formula & symmetry & system & method & remark & result & expt. \\
\hline
Zr$_3$Rh on a HfSiO$_4$ substrate & - & - & r2SCAN with HSE06 band edges & a learned potential made the glass; doubtful & hole barrier height 4.854 eV & - \\
SrMnCuAs$_2$ & I$\bar{4}$m2, no. 119 & - & r2SCAN & - & μ$_{0M}$ 0.45 T; P(E$_F$) 100 % & - \\
Cu$_8$In & I4/mmm, no. 139 & (100) face, film 7.8 angstroms in thickness & PBEsol & doubtful & work function 4.57 eV & - \\
C$_{16}$H$_{10}$AgClN$_4$O$_6$ & P$\bar{1}$, no. 2 & - & HSE06 & - & calculated band-gap energy 3.50 eV & - \\
KNa$_2$SbSeS$_3$ & Cm, no. 8 & - & r2SCAN & - & lowest zone-center optical phonon frequency (negative if imaginary) 62.81 cm-1; ε$_∞$ (isotropic average) 4.038; mean long-wavelength refractive index 2.009 & - \\
Si–Al–O–N glass (27.7 at.% Si, 14.2 at.% Al, 20.9 at.% O and 37.2 at.% N) & - & - & r2SCAN & a learned potential made the glass & static dielectric constant 8.352 & - \\
Mg2Si5N8 & Cc & holes & HSE06 + SOC & - & peak τ-scaled power factor σS²/τ at 300 K 12 ×10¹⁰ W/(m K² s); peak τ-scaled power factor σS²/τ at 600 K 20 ×10¹⁰ W/(m K² s); peak τ-scaled power factor σS²/τ at 900 K 21 ×10¹⁰ W/(m K² s) & - \\
Cr$_3$SCl$_7$ & P3m1, no. 156 & - & r2SCAN+U+rVV10 & - & local magnetic moment on Cr 2.79 μ_B; local magnetic moment on S -0.18 μ_B & - \\
MnRh$_5$Pt$_2$ & I4/mmm, no. 139 & - & r2SCAN & - & ρ × λ (worst axis) 9.44 ×10⁻¹⁶ Ω m² & - \\
ε-Ag3Sn & Pmmn & - & r2SCAN+rVV10 & - & cell volume per atom 18.4 Å3/atom & volume 18.49 Å³/atom (diffraction) \\
PbLa$_3$Te$_4$ & Cmmm, no. 65 & - & PET-MAD-S 1.6 (machine-learned potential) & - & formation energy from the elements -1.45 eV atom⁻¹ & - \\
ordered Y$_3$PSe$_{0.5}$S$_{1.5}$ & C2/m, no. 12 & - & r2SCAN & - & g(E$_F$) 0.31 per eV per atom & - \\
C & Fd-3m & In on C's site & HSE06 & - & zero-phonon line (ZPL) for electron capture at q = 0 3.68 eV; average phonon energy ⟨ħω⟩ for electron trapping at a defect of charge 0 136 meV & - \\
CuRhF$_6$ & R$\bar{3}$, no. 148 & - & r2SCAN & - & constant-volume specific heat capacity at 298 K 0.580 J g⁻¹ K⁻¹ & - \\
Na$_2$TeO$_4$ & Pbam, no. 55 & (101) face & r2SCAN & - & surface energy per unit area 0.64 J m⁻² & - \\
Fr$_2$CaSnCl$_6$ & Fm$\bar{3}$m, no. 225 & - & r2SCAN+rVV10 & - & E_above_hull 21 meV/atom; density ρ 4.13 g/cm^3; formation energy with SOC -2.159 eV atom⁻¹ & - \\